Computed values

r²SCAN run on yttrium cobalt boride YCo4B4 (space group P42/nmc) finished: atomic volume = 9.6 Å³/atom
HSE run on cesium rubidium lead silicide Cs3RbPb2Si2 (space group P-42c) finished: atomic volume = 45.1 Å³/atom
MACE-MPA-0 (machine-learned potential) run on BaRhGe3 (space group I4mm) finished: atomic volume = 21.9 Å³/atom
r2SCAN+rVV10 run on K2Bi2US6 (space group C2/m) finished: atomic volume = 28.9 Å³/atom
r²SCAN run on magnesium manganese scandium sulfide Mg2Mn3ScS8 (space group C2/m) finished: atomic volume = 19.9 Å³/atom
r²SCAN run on KBaBO3 (space group C2/m) finished: atomic volume = 15.4 Å³/atom
vdW-DF-cx run on gallium selenide GaSe (space group Pa-3) finished: atomic volume = 22.6 Å³/atom [lab value: GaSe (P63/mmc): volume = 24.24 Å³/atom (diffraction)]
r²SCAN run on KSmS2 (space group R-3m) finished: atomic volume = 27.4 Å³/atom [lab value: volume = 26.78 Å³/atom (293 K, diffraction)]
r²SCAN run on scandium indium aluminum antimonide Sc2InAl3Sb6 (space group Pm) finished: atomic volume = 25.9 Å³/atom
N12-SX run on MgAg2SiSe4 (space group I-42m), uniaxially strained by +1.5% along [001] finished: atomic volume = 25.3 Å³/atom
r2SCAN+U+rVV10 run on thallium bismuth vanadium chloride TlBiVCl6 (space group P-31c) finished: atomic volume = 29.9 Å³/atom
MACE-MPA-0 (machine-learned potential) run on Hf4AlB2Te (space group P-6m2) finished: atomic volume = 18.2 Å³/atom
r²SCAN run on TaPt intermetallic (space group P4/nmm), (100)-plane biaxial strain: +3% finished: atomic volume = 17.0 Å³/atom
GFN1-xTB (tight binding) run on ordered InP0.5As0.5 (space group P3m1) finished: atomic volume = 27.3 Å³/atom
GGA-PBEsol run on ruthenium hafnium germanide Ru6HfGe4 (space group P-6m2) finished: atomic volume = 14.8 Å³/atom
r²SCAN run on Gd3BiO4Cl4 (space group Amm2) finished: atomic volume = 17.9 Å³/atom
r2SCAN+U run on FeSeO4·H2O (space group C2/c) finished: atomic volume = 11.0 Å³/atom
GGA-PBEsol run on ordered In0.5Al0.5As (space group P3m1), (11-20)-plane biaxial strain: -1% finished: atomic volume = 25.1 Å³/atom
r²SCAN run on barium niobium cobalt arsenide BaNb2Co2As4 (space group Pmna), treated as non-magnetic finished: atomic volume = 22.2 Å³/atom
r²SCAN run on CaRh2Sn2 intermetallic (space group I4/mmm) finished: atomic volume = 21.7 Å³/atom
r2SCAN+rVV10 run on C10H14N2O5 (space group P1) finished: atomic volume = 8.4 Å³/atom
PET-OMat-S (machine-learned potential) run on gold aluminum indium selenide AuAl3In2Se8 (space group P-4) finished: atomic volume = 27.2 Å³/atom
revTPSS run on calcium titanium iridium germanide CaTiIr2Ge (space group I-4m2) finished: atomic volume = 18.3 Å³/atom
GGA-PBEsol run on ordered Mg0.5Hg0.5O (space group R-3m), uniaxially strained by -1.2% along [0001] finished: atomic volume = 13.3 Å³/atom